Calculated properties

With r²SCAN, we obtain for the 193Ir Mössbauer spectrum of IrInGa in P-62m a mean isomer shift against Ir metal of 0.12 mm/s.
With GGA-PBEsol, we obtain for CsPbSb in P63mc an elastic Debye temperature of 126.4 K.
With r²SCAN, we obtain for orthorhombic CrNdGeO5 in Pbam a formation energy of -2.69 eV/atom.
Calculations on CuCoF4 in Cmmm with r2SCAN+U (remark: has imaginary modes) yield a most imaginary phonon frequency of -163 cm-1, a highest phonon frequency of 571 cm-1 and a highest longitudinal phonon frequency at gamma of 568 cm-1.
Calculations on SrRh4B4 in P42/n with r²SCAN yield a nearest neighbours (B–B) of 1.86 Å, a nearest neighbours (Rh–B) of 2.13 Å and a nearest neighbours (Sr–B) of 2.97 Å.
With WC, we obtain for rocksalt InP (remark: doubtful) a density of states within about 0.4 eV of the Fermi level of 0.508 states/eV per atom.
With diffusion Monte Carlo on cohesion (with LDA's fixed nodes), we obtain for hexagonal Sb2Si3O9 in P63/m a cohesive energy by diffusion Monte Carlo of 5.65 eV per atom.
With r2SCAN with HSE06 band edges, we obtain for hydrogen in an interstitial position (H_{i}) in monoclinic CaTa2O21P6 in C2/m (in the growth that favours it most) (remark: further charges may be stable) a formation energy with Fermi level at valence band top (charge +1) of -2.79 eV, a formation energy with Fermi level at valence band top (charge 0) of 1.02 eV and a formation energy with Fermi level at valence band top (charge -1) of 6.14 eV.
Calculations on tetragonal SnAl2Y5 in I4/mcm with r²SCAN yield a density of 4.67 g/cm³.
With r²SCAN, we obtain for cubic CrTeS in F-43m a mean phonon frequency (Cr) of 208 cm-1, a mean phonon frequency (Te) of 93 cm-1 and a mean phonon frequency (S) of 256 cm-1.
Calculations on Cs2NiMoSe4 in Fddd with r2SCAN+rVV10 yield a distance to the next valence band of 0.00 eV.
Calculations on hexagonal AlNi in P63/mmc with BEEF-vdW yield a volume of 14.3 Å³/atom. As measured, AlNi (Pm-3m) has a volume of 11.96 Å³/atom (diffraction).
Calculations on orthorhombic BaRb2GeTe4 in P21212 with r2SCAN+rVV10 yield a formation energy of -1.09 eV/atom.
With optB88-vdW, we obtain for cubic perovskite CaRbCl3 a lowest optical phonon at the zone centre (negative if imaginary) of 47.98 cm⁻¹.
Calculations on monoclinic Mg2Fr4TeSe3 in Cm with HSE yield a calculated band gap of 2.64 eV.
Calculations on monoclinic PuAgNaCl5 in C2/c with r2SCAN+U yield a field gradient Vzz (Na) of 0.94 ×10²¹ V/m², a field gradient's asymmetry (Na) of 0.97, a quadrupole coupling size (Na) of 2.36 MHz, a highest NQR line (Na) of 1.35 MHz, a field gradient Vzz (Ag) of 3.12 ×10²¹ V/m² and a field gradient's asymmetry (Ag) of 0.20.
With HSE06+D3, we obtain for SeO3 in Cmcm (at 2 GPa) a calculated band gap of 4.00 eV.
Calculations on tetragonal AuPdIrLa2 in P4/nmm with r²SCAN yield a shear modulus of 30.4 GPa, a Young's modulus of 81.9 GPa, a Poisson ratio of 0.34, a density of 10.6 g/cm³, a hydrostatic bulk modulus of 87.8 GPa and a universal anisotropy index of 0.42.
Calculations on SrCuZn in P-6m2 with r²SCAN yield a states at the Fermi level of 0.53 per eV per atom.
Calculations on n-type carriers in orthorhombic InNaK2P2 in Ibam with r2SCAN + spin-orbit coupling yield a Seebeck coefficient at 300 K (doping 1e+18 per cm³) of -288 μV/K, a Seebeck coefficient at 300 K (doping 1e+19 per cm³) of -117 μV/K, a Seebeck coefficient at 300 K (doping 1e+20 per cm³) of -71 μV/K and a Seebeck coefficient at 300 K (doping 1e+21 per cm³) of -68 μV/K.
Calculations on vanadium at the tellurium position in a sheet of Te2SeO7 (1 in 8) with GGA-PBEsol yield an ionization potential of 6.49 eV.
Calculations on Be substituting for Al, Ga or In at the In0.5Al0.5P/In0.5Ga0.5P(001) interface (1.55×10¹⁴ per cm²) with HSE yield a segregation energy (from the interior of In0.5Ga0.5P) of 0.03 eV, a segregation energy (from the interior of In0.5Al0.5P) of -0.18 eV and a partition energy (inside In0.5Al0.5P less inside In0.5Ga0.5P) of 0.21 eV.
With r²SCAN, we obtain for orthorhombic AlGaOs(111) in Fdd2 (remark: may be polar) a surface energy of 2.07 J/m2.
With r²SCAN, we obtain for hexagonal Ni3FeSi2 in P-6m2 a volume of 10.8 Å³/atom.
Calculations on monoclinic Bi3Mg2As in C2 with r²SCAN yield a calculated band gap of 0.44 eV.
Calculations on Zr3GeO8 in Pmmm with vdW-DF-cx yield a hole mass (harmonic mean over directions) of 2.076 m_e.
With WC, we obtain for orthorhombic NiScC2 in Amm2 (remark: doubtful: it includes the strain energy of another functional's geometry) a formation energy of -0.38 eV/atom.
Calculations on holes in trigonal TiHf2Ba3O9 in P-3m1 with r2SCAN + spin-orbit coupling yield a Seebeck coefficient at 300 K (doping 1e+18 per cm³) of 745 μV/K, a Seebeck coefficient at 300 K (doping 1e+19 per cm³) of 547 μV/K, a Seebeck coefficient at 300 K (doping 1e+20 per cm³) of 350 μV/K and a Seebeck coefficient at 300 K (doping 1e+21 per cm³) of 164 μV/K.
With Boltzmann equation in PET-MAD, on a structure that the potential relaxed and DFT didn't, we obtain for orthorhombic Al2BaGe2 in Pnma (temperature: 300) a mean lattice thermal conductivity at 300 K by the Boltzmann equation in a learned potential of 4.25 W/(m K), a lattice thermal conductivity in its best direction at 300 K by the Boltzmann equation in a learned potential of 6.50 W/(m K), a lattice thermal conductivity in its worst direction at 300 K by the Boltzmann equation in a learned potential of 2.94 W/(m K), a ratio of the best direction's lattice thermal conductivity to the worst's at 300 K by the Boltzmann equation in a learned potential of 2.21, a mean lattice thermal conductivity with one isotope of each element at 300 K by the Boltzmann equation in a learned potential of 4.45 W/(m K) and a mean width of the phonons, as a share of their frequency, at 300 K by the Boltzmann equation in a learned potential of 0.84 %.
Calculations on Li2MnCr(PO4)2 in P21/m with r2SCAN+U yield an energy above hull of 23 meV/atom and a density of 3.44 g/cm³.
Calculations on Ti2AuIn in P4/mmm with r²SCAN yield a magnetic moment of 0.55 μB/atom.
With r2SCAN+rVV10, we obtain for trigonal Mg2GeBr6 in P-31m an elastic constant (C11) of 58.4 GPa, an elastic constant (C12) of 16.8 GPa, an elastic constant (C13) of 8.1 GPa, an elastic constant (C33) of 23.6 GPa, an elastic constant (C44) of 5.7 GPa and an elastic constant (C15) of 2.2 GPa.